DFT results

| crystal | space group | functional | remark | ΔEf [eV atom⁻¹] | measured |
|---|---|---|---|---|---|
| WCo5 | Cmmm, no. 65 | vdW-DF-cx | doubtful: it includes the strain energy of another functional's geometry | 0.01 | - |
| CuInS2 | Aem2, no. 39 | r²SCAN | - | -0.61 | CuInS2 (I-42d): formation enthalpy -222 kJ/mol (from 902 to 1,110 K, by Knudsen-cell mass spectrometry) |
| LaRhGa5 | P4/mmm, no. 123 | r²SCAN | - | -0.59 | - |
| beryl (Be3Al2Si6O18) | - | r2SCAN0 | - | -3.15 | formation enthalpy -9007 kJ/mol (beryl, 298 K) |